Computed values

Experiment gives AlP (F-43m) a = 5.463 Å (synthesised from stoichiometric elements, X-ray diffraction) and a density of 2.4 g/cm³ (cubic, 300 K). With PBEsol, we obtain for zinc-blende AlP (F-43m) a lattice constant a of 5.467 Å, a density of 2.355 g/cm3 and an average nearest-neighbor distance of 2.367 Å. With PBEsol, we obtain for NaMgAs (P4/nmm) a B_0 of 35 GPa. Calculations on tetragonal RbAgScF₆ (I-4m2) with r2SCAN+rVV10 yield a density of 3.87 g/cm3, a signed distance to the hull of all other phases (positive above) of 82 meV per atom and an E_coh of 4.51 eV per atom. Calculations on Be ZIF with H at position 2 and Cl at 4 and 5 with PBE perturbation theory yield an index of refraction of 1.511. Calculations on tetragonal Rb₂CrF₅ (P4/mmm) with r2SCAN+U yield a largest site-resolved magnetic moment of 2.38 Bohr magnetons, a J_s of 0.00 T and an E(lowest non-FM order) − E(FM) of -12 meV per magnetic atom. Calculations on hexagonal BeSe (P6₃mc) with HSEsol yield a net magnetic moment μ of 0.00 μB/atom. With PBEsol, we obtain for hexagonal LaBeSi (P-6m2) a logarithmic average phonon frequency ω_log of 19.0 meV, a London penetration depth λ_L in the clean limit of 64 nm, an intrinsic coherence length ξ_0 of 38 nm, a relative spread of the superconducting gap Δ_k across the Fermi surface of 37 % and a product λ⟨ω²⟩ of EPC constant and mean square phonon frequency of 554 meV². Calculations on rhombohedral Mo₃Te₃I (R-3) with r2SCAN+D4 yield a formation energy of -0.33 eV per atom. Calculations on rock-salt RbH (Fm-3m) with PET-OMAD-S (machine-learned potential) yield a Hill-averaged shear modulus G_H of 9.05 GPa, an isotropic Young's modulus in the Voigt–Reuss–Hill (VRH) scheme of 22.69 GPa, a C11 of 30.86 GPa, a C12 of 7.51 GPa, a C44 of 7.63 GPa and a largest normal-mode wavenumber at the simulation cell's Brillouin-zone center of 697.1 cm-1. With r2SCAN, we obtain for brown phase BaNd₂CuO₅ a density of 7.19 g/cm3 and a signed distance to the hull of all other phases (positive above) of -25 meV per atom. Experiment gives KAuO2 (Pmmm) a density of 7.06 g/cm³ (X-ray powder diffraction). Calculations on orthorhombic KAuO₂ (Cmcm) with PBE yield a density of 5.17 g/cm3, a signed distance to the hull of all other phases (positive above) of 35 meV per atom and an E_coh of 3.33 eV per atom. With r2SCAN, we obtain for YAgSe2 (R-3m) a theoretical E_g (direct) of 2.43 eV. Calculations on monoclinic SrMg₂TeO₆ (C2/m) with r2SCAN yield a formation energy of -2.38 eV per atom. Calculations on monoclinic ZnSbO₂Cl (P2₁/m) with HSE06+D3 yield a net magnetic moment μ of 0.00 μB/atom. Calculations on tetragonal V₂TlS₂ (I4/mmm) with PBEsol yield a lowest optical-branch frequency at the BZ center (negative for an imaginary mode) of 46.36 cm-1. With r2SCAN, we obtain for tetragonal K₂MgPdF₆ (P4/mmm) a density of 3.77 g/cm3, a signed distance to the hull of all other phases (positive above) of 17 meV per atom and an E_coh of 4.10 eV per atom. Calculations on tetragonal TiAl (I4₁/amd) with PBEsol (remark: doubtful: the average over energy may be far from the value at the Fermi level itself, and can even change the other way) yield a D(E) averaged from about 0.2 eV below to about 0.2 eV above E_F of 0.592 states/eV per atom. With PET-OMAD-S (machine-learned potential), we obtain for L12 ScPt₃ (Pm-3m) a B_0 of 201 GPa. In the lab, SiC (P63mc) at ambient pressure shows a volume of 10.34 Å³/atom (diffraction). Calculations on 2H-SiC (P6₃mc) (pressurized to 20 GPa) with SCAN yield a cell volume per atom of 9.5 Å³ per atom. With r2SCAN, we obtain for Hg2TeS (P-4m2) a mixing energy relative to HgTe and HgS in the F-43m structure of 31.55 meV per atom. With HSE06, we obtain for orthorhombic Rb₂AgTaS₄ (Fddd) a theoretical E_g (direct) of 3.50 eV. With AM05, we obtain for hexagonal Zr₂RuSi (P6₃/mmc) a D(E) averaged from about 0.2 eV below to about 0.2 eV above E_F of 0.748 states/eV per atom. Calculations on hexagonal CoAg (P-6m2) with LDA yield a net magnetic moment μ of 0.84 μB/atom. With HSE06, we obtain for tetragonal Na₂BeP₂ (P-42₁m) a theoretical E_g (direct) of 1.82 eV.